Eu<sub>3</sub>O<sub>14</sub>Sb<sub>3</sub>Sc<sub>2</sub> (space group Cm) by HSE06 -> calculated direct band gap 0.21 eV
Al<sub>3</sub>GaSc<sub>2</sub> (space group R-3m) by PET-MAD-S 1.6 (machine-learned potential) -> isotropic shear modulus μ (Hill approximation) 73.30 GPa, aggregate Young's modulus Y (VRH) 176.2 GPa, elastic stiffness coefficient c<sub>11</sub> 196.7 GPa, elastic stiffness coefficient c<sub>12</sub> 50.30 GPa, elastic stiffness coefficient c<sub>13</sub> 51.76 GPa, elastic stiffness coefficient c<sub>33</sub> 184.8 GPa
C<sub>2</sub>Hf<sub>8</sub>O (space group C2/m) by r2SCAN -> Hf 5d electron count per atom (filled states) 2.9, band center ε_5d − E<sub>F</sub> of occupied Hf states -1.84 eV, C 2p electron count per atom (filled states) 3.4, band center ε_2p − E<sub>F</sub> of occupied C states -3.24 eV, O 2p electron count per atom (filled states) 4.8, band center ε_2p − E<sub>F</sub> of occupied O states -7.36 eV
Co<sub>3</sub>Fe<sub>2</sub>Ni (space group C2/m) by rVV10 -> magnetic moment 1.73 μB per atom
La<sub>3</sub>O<sub>6</sub>Sn (space group R-3), conduction-band electrons by HSE06+SOC -> thermopower S with 1e+18 carriers/cm³ at room temperature -702 μV/K, thermopower S with 1e+19 carriers/cm³ at room temperature -503 μV/K, thermopower S with 1e+20 carriers/cm³ at room temperature -304 μV/K, thermopower S with 1e+21 carriers/cm³ at room temperature -97 μV/K
CaZr/amorphous Al<sub>2</sub>O<sub>3</sub> by r2SCAN with HSE06 band edges (remark: a learned potential made the glass; doubtful) -> Schottky barrier Φ<sub>p</sub> 5.16 eV
NPdZr<sub>6</sub> (space group P-1) by r2SCAN -> CIE L* 79, a* (CIELAB colour) 0.00, color parameter b* 2, CIELAB chroma C* 2
KNdP4O12 (space group P21) by HSE06 -> optical permittivity ε<sub>opt</sub> 2.50, refractive index 1.58, linear birefringence 0.016, sub-bandgap reflectance 0.051, electronic polarisability 19.7 Å³ per formula unit; vs measured: refractive index = 1.6 (monoclinic)
NiSi (space group Pmmn) by r2SCAN -> frequency of the highest phonon mode 441 cm⁻¹, average phonon wavenumber 253 cm⁻¹, Debye temperature from the mean phonon frequency 486 K, widest phononic band gap 26 cm⁻¹, ZPE 47.1 meV per atom, c<sub>v</sub> at 298 K 0.503 J g⁻¹ K⁻¹; vs measured: NiSi (Pnma): Debye temperature = 497 K (single crystal, calorimetric, T^3 term of the low-temperature specific heat)
Ca2SnBi2 (space group P63/mmc) by r2SCAN+rVV10 -> R(450 nm) 46 %, R(550 nm) 46 %, R(633 nm) 57 %, R(650 nm) 58 %
BeS (space group P-3m1), under biaxial strain of -2% in the (0001) plane by PBEsol+D3(BJ) -> softest optical mode frequency at q = 0 (negative if unstable) 170.0 cm⁻¹
Pd<sub>2</sub>Pt<sub>2</sub>Zn (space group Immm) by r2SCAN -> Pd 4d electron count per atom (filled states) 9.3, band center ε_4d − E<sub>F</sub> of occupied Pd states -2.64 eV, Pt 5d electron count per atom (filled states) 9.1, band center ε_5d − E<sub>F</sub> of occupied Pt states -3.05 eV, Zn 3d electron count per atom (filled states) 10, band center ε_3d − E<sub>F</sub> of occupied Zn states -7.19 eV